Computed values

Ag3Ni2LaSb4 (Pc) (NSP calculation) was studied in r2SCAN+rVV10, where its calculated band-gap energy equals 0.0 eV.
Bi2O2Se (I4/mmm) was studied in DFT (r2SCAN), where its calculated minimum direct energy gap equals 1.79 eV.
Kr (P63/mmc) was studied in rVV10, where its volume equals 42 Å3/atom.
Rb2MnF4 (I4/mmm) was studied in DFT (r2SCAN), where its bulk modulus B_0 equals 46 GPa.
Within r2SCAN+SOC, valence-band holes in baddeleyite-type TiO2 (P21/c) is found to have a (S²σ/τ)_max at T = 300 K of 21 ×10¹⁰ W/(m K² s), a (S²σ/τ)_max at T = 600 K of 45 ×10¹⁰ W/(m K² s) and a (S²σ/τ)_max at T = 900 K of 62 ×10¹⁰ W/(m K² s).
GaPtTi2 (P4/mmm) was studied in DFT (r2SCAN), where its imaginary part of the dielectric constant due to interband transitions at 3 eV equals 14 and its imaginary part of the dielectric constant due to interband transitions at 5 eV equals 11.
Within DFT (r2SCAN), the Ce_{Si} defect in amorphous Si3N4 (E_F = E_VBM, μ_Ce = E(fcc Ce), μ_Si = E(elemental Si), energies per atom, average over sites) (remark: the same calculation in HSE06 failed its lab check in oxides; a learned potential made the glass) is found to have a formation energy for q = +1 of 0.46 eV, a formation energy for q = 0 of 0.51 eV and a formation energy for q = -1 of 2.31 eV.
Within HSE06+SOC, free carriers (electrons) in ZnCaBaP2 (Cmc21) is found to have a Seebeck coefficient (1e+18 cm⁻³ doping, 900 K) of -542 μV K⁻¹, a Seebeck coefficient (1e+19 cm⁻³ doping, 900 K) of -348 μV K⁻¹, a Seebeck coefficient (1e+20 cm⁻³ doping, 900 K) of -168 μV K⁻¹ and a Seebeck coefficient (1e+21 cm⁻³ doping, 900 K) of -76 μV K⁻¹.
Within DFT (r2SCAN), V13Mn2 (P-1) is found to have a site-projected magnetic moment of Mn of -0.86 μ_B.
Cu2CsCl2I (P21/m) was studied in AM05 (remark: doubtful: it includes the strain energy of another functional's geometry), where its formation energy per atom equals -0.9 eV/atom.
Within r2SCAN+rVV10, In3SbS6 (P21/m) is found to have an electron effective mass along [010] of 0.33 m_0, an effective electron mass at 2° to the a direction of 0.53 m_0 and an electron effective mass in a direction tilted 2 degrees from the perpendicular to the ab plane of 1.5 m_0.
Within DFT (r2SCAN), Mo2NbW5 (Cmmm) is found to have a formation energy per atom of 0.0 eV/atom.
Within r2SCAN+U, CoCuAg2F6 (P21/c) is found to have a volume of 12 Å3/atom.
The V_{La} defect in RhYLa2O6 (P21/c) (at the allowed chemical potentials that minimize its formation energy) was studied in r2SCAN with HSE06 band edges (remark: further charges may be stable), where its E_form at the VBM (q = -2) equals 3.85 eV and its E_form at the VBM (q = -3) equals 5.11 eV.
Co10ZrLa (Pmmm) was studied in r2SCAN+SOC, where its MAE/V equals 2.13 MJ/m³, its magnetic anisotropy ΔE equals 0.22 meV per magnetic atom, its anisotropy field B_a equals 5.1 T, its magnetic hardness parameter equals 1.56, its upper bound on (BH)_max equals 219 kJ/m³ and its net spin magnetization equals 1.05 T.
Within r2SCAN+rVV10, the (11-20) surface plane of SnBaF6 (R-3m) is found to have a surface IP of 9.6 eV.
Ge substituting for Al (next to 2 Al) in Y3CuAl3 (P-1) (1 in 12) was studied in PET-OMAD-S (machine-learned potential), where its substitution energy equals -1.4 eV.
Ba2ZnP2O8 (C2/m) was studied in DFT (r2SCAN), where its number of 2p electrons per oxygen atom in filled states equals 5.2 and its normalized first moment of the occupied O 2p projected density of states about the VBM equals -2.69 eV.
Within OFR2, NbVRe2 (Fm-3m) is found to have a calculated band-gap energy of 0.0 eV.
WZn2CaAs4 (I-42m) was studied in hybrid DFT (HSE06), where its formation energy per atom equals -0.1 eV/atom.
Hf3Zr (P63/mmc) was studied in DFT (r2SCAN), where its formation energy per atom equals 0.0 eV/atom.
Within DFT (LDA), CuS2 (R-3m) is found to have a volume of 15 Å3/atom. As measured, CuS2 (P21) has a volume of 15.46 Å³/atom (293 K, diffraction).
Within DFT (r2SCAN), BiRhS (P213) (remark: signs depend on the cell's orientation) is found to have a purely electronic Pockels coefficient r41 of 1.27 pm/V.
Within r2SCAN+rVV10, Cd3ZnSe4 (P-43m) is found to have a bulk modulus B_0 of 57 GPa.